crystal, symmetry, case, method, remark, result, experiment
hexagonal WMoS4, P-6m2, -, r2SCAN+rVV10, -, effective mass of conduction electrons within the a–b plane 0.50 m₀; electron m* (∥ c) 4.4 m₀, -
Ba3Th2PuN6, C2/m, -, r²SCAN, -, average QTAIM atomic volume of Ba 24.7 Å3; average QTAIM atomic volume of Th 19.6 Å3; average QTAIM atomic volume of Pu 17.7 Å3; average QTAIM atomic volume of N 16.7 Å3, -
zirconium monosilicide on top of AlGaAs2 (001), -, -, r2SCAN with HSE06 band edges, this method failed a lab check: a barrier's change between two contacts on one III–V crystal; this method failed a lab check: a barrier's change between two nitrides or other such compounds on Si or Ge, ΦBn 0.94 eV; ΦBp 0.80 eV, -
monoclinic Nb2TeS3, Pm, -, r2SCAN+rVV10, -, "bulk-to-shear modulus ratio 1.55; longitudinal elastic wave velocity (vl) 3.90 km/s; speed of sound (transverse waves) 2.30 km/s; average sound speed v_avg 2.55 km/s; Debye temperature (ΘD) 271 K; κL,min 0.61 W m⁻¹ K⁻¹", -
tetragonal GaAl2N3, I-4m2, pressurized to 3 GPa, mTASK, -, calculated band-gap energy 4.69 eV, "GaAl2N3 (alloy, P63mc): band gap = 4.87 eV (film, optical transmittance and reflectance)"
monoclinic SrPd(PO4)2, C2/c, -, r²SCAN, -, E_above_hull 4 meV/atom; cohesive energy 5.11 eV per atom; ρ_calc 4.18 g/cm^3, -
orthorhombic CoB, Pnma, "(110) surface, 3.9 Å thick", PBEsol+SOC, -, work function Φ 5.32 eV, -
hexagonal La4MnOS6, P6_3mc, "F_O center, on 1 of 4 sublattice sites", HSE12s, not the ground state; doubtful: the cell isn't fully relaxed, calculated maximum gap around the Fermi energy 3.155 eV; calculated energy gap between occupied and unoccupied states 0.000 eV; total magnetic moment per cell 19 μ_B; maximum atom-resolved spin moment 4.600 μ_B, -
BiIn3Te2, I4/mmm, -, r²SCAN, -, superconducting gap Δ 0.22 meV; spread in the pairing gap Δ 41 %; London penetration depth λL 44 nm; coherence length ξ 620 nm; Sommerfeld constant γ including the electron-phonon factor (1 + λ) 7.8 mJ/(K² mol of formula units); DOS at EF summed over both spin channels 0.34 per eV per atom, -
cubic LuPb3, Pm-3m, -, r²SCAN, -, CIELAB lightness L* 87; a* value 1; CIELAB b* 3; CIELAB chroma 3, -
NbW4Mo3, Pmmm, -, r²SCAN, -, electronic density of states at the Fermi level N(EF) 0.42 per eV per atom, -
Co2N, Cmmm, -, r²SCAN, -, 3d-projected electron count per Co site in the occupied bands 7.7; centroid of the occupied Co 3d PDOS (EF = 0) -2.40 eV; 2p-projected electron count per N site in the occupied bands 4.2; centroid of the occupied N 2p PDOS (EF = 0) -7.21 eV, -